rhombohedral ordered In$_{0.8}$Ga$_{0.2}$N in R3m by r2SCAN (remark: doubtful: the gap is so narrow that the bands may be crossed or inverted) → calculated band gap E$_{g}$ 0.07 eV; vs experiment: In0.8Ga0.2N (alloy, P63mc): band gap 0.98 eV (film, 10 K, photoluminescence)
tetragonal Mg-Ti-Ta compound MgTiTa in P4/nmm, (110) facet, 4.6 Å thick by HSE06 → work function φ 3.93 eV
tetragonal Zr-Cu compound Zr$_{3}$Cu$_{2}$ in I4/mmm by r2SCAN → Cu-site V$_{zz}$ 0.51 ×10²¹ V/m², asymmetry parameter of the electric field gradient at Cu 0.00, Cu quadrupolar coupling constant C$_{Q}$ (absolute value) 2.72 MHz, highest ν$_{NQR}$(Cu) 1.36 MHz
tetragonal YRh$_{3}$As (yttrium rhodium arsenide) in I4mm by r2SCAN → CIE L* 80, CIELAB a* -2, color parameter b* 2, C* 3
Y2MgPt3Si4 in P-4m2 by r2SCAN → reflectivity (450 nm) 43 %, reflectivity (550 nm) 42 %, reflectivity (633 nm) 45 %, reflectivity (650 nm) 44 %
monoclinic Ba$_{2}$ZnO$_{3}$ (barium zinc oxide) in C2/c, Zn vacancy (V$_{Zn}$), Δμ at the growth limit of lowest defect ΔH$_{f}$ by r²SCAN with HSE06 band edges (remark: further charges may be stable) → defect formation energy E^f for a mid-gap Fermi level 0.45 eV
monoclinic Ag-Zn-Ga compound Ag$_{2}$Zn$_{8}$Ga in C2/m by r2SCAN → unscreened Drude plasma energy 8.59 eV, smallest principal Drude plasma energy ħω_p 7.22 eV, position of the lowest plasmon resonance 11.39 eV, plasmonic FOM (−Re ε/Im ε) at 633 nm 1.7, total solar absorptance of an opaque surface 15 %, visible light transmittance of a 10 nm film 17 %
orthorhombic Ni-In compound Ni$_{5}$In in Cmmm, (100) facet, 5.5 Å thick by PBEsol → work function φ 4.78 eV
AlSb(110) (F$\bar{4}$3m) grown on CuGaTe$_{2}$(110) (I$\bar{4}$2d) by r²SCAN+rVV10 with HSE06 band edges → valence band offset E$_{v}$(AlSb) − E$_{v}$(CuGaTe$_{2}$) 0.04 eV
orthorhombic NaCeMoO$_{4}$ (sodium cerium molybdenum oxide) in Imma by r²SCAN+U → magnetic moment per atom 0.00 Bohr magnetons per atom
tetragonal Sr-Pd-Pt-Bi compound Sr$_{2}$PdPt$_{3}$Bi$_{4}$ in P$\bar{4}$m2 by r²SCAN+rVV10 → reflectivity (450 nm) 39 %, reflectivity (550 nm) 45 %, reflectivity (633 nm) 51 %, reflectivity (650 nm) 51 %
a-Ge$_{50}$Sn$_{12}$Te$_{38}$ by r²SCAN+rVV10 (remark: a learned potential made the glass; this method failed its lab check; its conductivities tend to be low) → κ$_{AF}$ at 100 K 0.167 W m⁻¹ K⁻¹, κ$_{AF}$ at 150 K 0.176 W m⁻¹ K⁻¹, κ$_{AF}$ at 200 K 0.180 W m⁻¹ K⁻¹, κ$_{AF}$ at 250 K 0.182 W m⁻¹ K⁻¹, κ$_{AF}$ at 400 K 0.184 W m⁻¹ K⁻¹, κ$_{AF}$ at 500 K 0.185 W m⁻¹ K⁻¹
triclinic C$_{5}$H$_{8}$N$_{2}$O$_{5}$ in P$\bar{1}$ by r²SCAN+rVV10 → elastic tensor component C$_{45}$ 2.5 GPa, elastic tensor component C$_{46}$ -2.5 GPa, elastic tensor component C$_{56}$ -0.5 GPa
hexagonal CaH$_{2}$, conduction electrons by r²SCAN + spin-orbit coupling (remark: The undoped crystal's own electrons and holes change the coefficient by 10 μV/K or more up to 10¹⁸ per cm³ at 900 K, and the second set's often at heavier doping and lower temperature too. Those values hang on the gap, and on giving electrons and holes the same relaxation time. r2SCAN usually makes a gap too narrow. HSE06 gives these bands a gap of 1.50 eV) → maximum power factor divided by relaxation time at room temperature 12 ×10¹⁰ W/(m K² s), maximum power factor divided by relaxation time at 600 K 33 ×10¹⁰ W/(m K² s), maximum power factor divided by relaxation time at 900 K 60 ×10¹⁰ W/(m K² s)
orthorhombic GeOF$_{2}$ in Pnna by r²SCAN + spin-orbit coupling → SOC-induced valence-band spin splitting 0.00 meV, spin-splitting parameter α of the valence band 0.00 eV Å, spin-splitting energy ΔE (CB) 0.00 meV, linear spin-splitting coefficient of the conduction band 0.00 eV Å
triclinic Ag$_{15}$Ta$_{14}$O$_{42}$ (silver tantalum oxide) in P$\bar{1}$, (01$\bar{1}$) facet by r2SCAN (remark: perhaps lowered by a distortion) → E$_{surf}$ 0.79 J/m^2